Computed values

Within PET-MAD-S 1.6+D3(BJ) (machine-learned potential), Ge replacing Ga (Ge<sub>Ga</sub>) (next to 1 Ga, 1 S and 2 Te) in a sheet of Ga<sub>2</sub>TeS (1 in every 16 substituted) is found to have a substitution energy of 1.33 eV.
Within HSE06 hybrid DFT, hexagonal BaAuP (P6<sub>3</sub>/mmc) is found to have a calculated band gap with spin-orbit coupling of 0.00 eV.
Within PET-OMat-S (machine-learned potential), tetragonal ZrNbZn<sub>6</sub> (P4/mmm) is found to have a lowest optical phonon at the zone centre (negative if imaginary) of 94.93 cm⁻¹.
hexagonal Nb<sub>4</sub>GaC<sub>2</sub>Sb (P-6m2) was studied in r2SCAN meta-GGA, where its colour CIELAB (L*) equals 78, its colour CIELAB (a*) equals 1, its colour CIELAB (b*) equals 0.00 and its colour CIELAB (C*) equals 1.
Ag2Cu3Al8 (Cmmm) was studied in r2SCAN+D3(BJ)-ATM, where its density of states within about 0.4 eV of the Fermi level equals 0.238 states/eV per atom.
monoclinic Ti<sub>2</sub>TeSe<sub>6</sub> (C2/m) was studied in HSE06 + SOC, where its undoped conductivity over relaxation time (300 K) equals 0.0016 ×10¹⁸ per Ω m s, its undoped conductivity over relaxation time (600 K) equals 0.17 ×10¹⁸ per Ω m s and its undoped conductivity over relaxation time (900 K) equals 1.1 ×10¹⁸ per Ω m s.
TlAgNpCl6 (P-31c) was studied in r2SCAN+rVV10, where its magnetisation equals 0.13 T.
Within r2SCAN meta-GGA, monoclinic CsLaCuCl<sub>5</sub> (C2/c) is found to have a r2SCAN gap without the coupling of 2.49 eV.
tetragonal MnNbMoO<sub>6</sub> (P4<sub>2</sub>nm) was studied in r2SCAN+U (remark: has imaginary modes), where its most imaginary phonon frequency equals -29 cm-1 and its highest phonon frequency equals 826 cm-1.
rhombohedral MgAl<sub>4</sub>VO<sub>8</sub> (R3m) was studied in r2SCAN+U, where its quadrupole coupling size (V) equals 1.88 MHz and its highest NQR line (V) equals 0.403 MHz.
Cs2SnS3 (C2/m) was studied in r2SCAN+rVV10, where its energy above hull equals 0.0 meV/atom, its cohesive energy equals 3.54 eV/atom, its density equals 3.73 g/cm³ and its formation energy with spin-orbit coupling equals -1.159 eV/atom.
Within r2SCAN meta-GGA, a sheet of LaH2Cl is found to have a lattice constant a of 4.015 Å and a height between the outermost atoms of 7.109 Å.
Within r2SCAN meta-GGA, hexagonal MgNbB<sub>4</sub> (P6/mmm) is found to have a volume of 9.4 Å³ per atom.
orthorhombic Hf<sub>3</sub>BN<sub>2</sub> (Immm) was studied in r2SCAN meta-GGA, where its shear modulus equals 181 GPa and its Young's modulus equals 434 GPa.
Within r2SCAN meta-GGA, monoclinic Pd<sub>5</sub>Pt<sub>5</sub>Al<sub>2</sub> (C2/m) is found to have a permittivity at 633 nm (ε1) of -13 and a permittivity at 633 nm (ε2) of 20.
cubic LuF<sub>3</sub> (Pm-3m) was studied in HSE06 hybrid DFT, where its calculated band gap equals 8.97 eV.
Within a dielectric-dependent hybrid + SOC, the Na<sub>0.5</sub>Ag<sub>0.5</sub>SbO<sub>3</sub>/LaAlO<sub>3</sub> heterojunction (substrate: LaAlO<sub>3</sub>(001)) is found to have a hole barrier from the first layer into the second of 0.711 eV, a calculated first layer's gap of 1.745 eV and a calculated second layer's gap of 5.680 eV.
Within r2SCAN shifted to the HSE06 gap + SOC, monoclinic Rb<sub>3</sub>AcBi<sub>2</sub>S<sub>6</sub> (C2/m) is found to have a refractive index at long wavelengths of 2.54, an electronic permittivity of 6.48, a refractive index at 589 nm of 2.87, a birefringence at long wavelengths of 0.197, a birefringence at 589 nm of 0.315 and an onset of direct absorption at 1 per μm of 2.55 eV.
Within r2SCAN with HSE06 band edges, N replacing Si (N<sub>Si</sub>) in tetragonal Ga<sub>2</sub>SiS (I-42d) is found to have a transition level above valence band (+1/-1) of 1.40 eV and a transition level below conduction band (+1/-1) of 0.72 eV.
Within r2SCAN meta-GGA, tetragonal Sr<sub>2</sub>ScPd<sub>4</sub>Sn<sub>3</sub> (P-4m2) is found to have a mean Bader charge (Sr) of 1.40 e, a mean Bader charge (Sc) of 1.50 e, a mean Bader charge (Pd) of -1.05 e and a mean Bader charge (Sn) of -0.03 e.
monoclinic DyNbO<sub>4</sub>(0 1 0) (C2/c) (10.9-Å-thick slab) was studied in HSE06 hybrid DFT, where its largest spin moment on one atom equals 4.912 μB.
Within r2SCAN meta-GGA, HT-clinoenstatite MgSiO<sub>3</sub> (300 K) is found to have a lattice thermal conductivity within one 100 nm grain (a) of 4.8 W/(m K), a lattice thermal conductivity within one 100 nm grain (b) of 3.9 W/(m K) and a lattice thermal conductivity within one 100 nm grain (c) of 8.7 W/(m K).
monoclinic Sc<sub>4</sub>Zr<sub>9</sub>S<sub>24</sub> (C2/m) was studied in r2SCAN+rVV10, where its shear modulus equals 26 GPa and its Young's modulus equals 64 GPa.
Within r2SCAN meta-GGA, FePd6 (C2/m) is found to have a volume of 14.6 Å³ per atom.
A neutral Cu vacancy in CuNbO3 (C2/m) (site 4g at 0 0.15 0, Cu-rich) was studied in r2SCAN meta-GGA, where its defect formation energy equals 0.54 eV.
Within SCAN, monoclinic IrSb<sub>2</sub> (P2<sub>1</sub>/c) is found to have a calculated band gap of 0.49 eV. Experimentally, IrSb2 (P21/c) has a band gap of 0.98 eV (polycrystal, from high-temperature transport measurements).
rhombohedral BiAlO<sub>3</sub> was studied in r2SCAN meta-GGA, where its energy of formation equals -2.32 eV per atom.
Within r2SCAN meta-GGA, orthorhombic Ca<sub>4</sub>IrGa<sub>3</sub>(0 0 1) (Pmm2) (terminated by Ca over Ga and Ir and, on the other side, terminated by Ca over Ga and Ga) is found to have a mean surface energy of 0.49 J/m² and a mean tensile surface stress averaged over directions of 0.3 N/m.
Within r2SCAN meta-GGA, tetragonal Ti<sub>3</sub>FeNi<sub>2</sub> (P4/mmm) is found to have a plasma frequency of 4.61 eV, a rms Fermi velocity of 3.64 ×10⁵ m/s, a resistivity times mean free path of 8.94 ×10⁻¹⁶ Ω m², a lowest plasma frequency of 3.71 eV, a highest plasma frequency of 5.00 eV and a resistivity times mean free path along best axis of 7.65 ×10⁻¹⁶ Ω m².
CuGa2AsTe2 (I-4m2) was studied in r2SCAN+rVV10, where its highest phonon frequency equals 262 cm-1, its highest longitudinal phonon frequency at gamma equals 262 cm-1, its mean phonon frequency equals 150 cm-1, its Debye temperature of the mean phonon frequency equals 287 K, its widest phonon gap equals 0 cm-1 and its zero point energy equals 27.8 meV/atom.
Within PET-OMat-S (machine-learned potential), Ga5PBi3Sb (Imm2) is found to have an energy of formation of -0.03 eV per atom.
rock-salt CaPo was studied in r2SCAN+rVV10, where its rms displacement along one axis at 0 K (Ca) equals 0.056 Å and its rms displacement along one axis at 0 K (Po) equals 0.037 Å.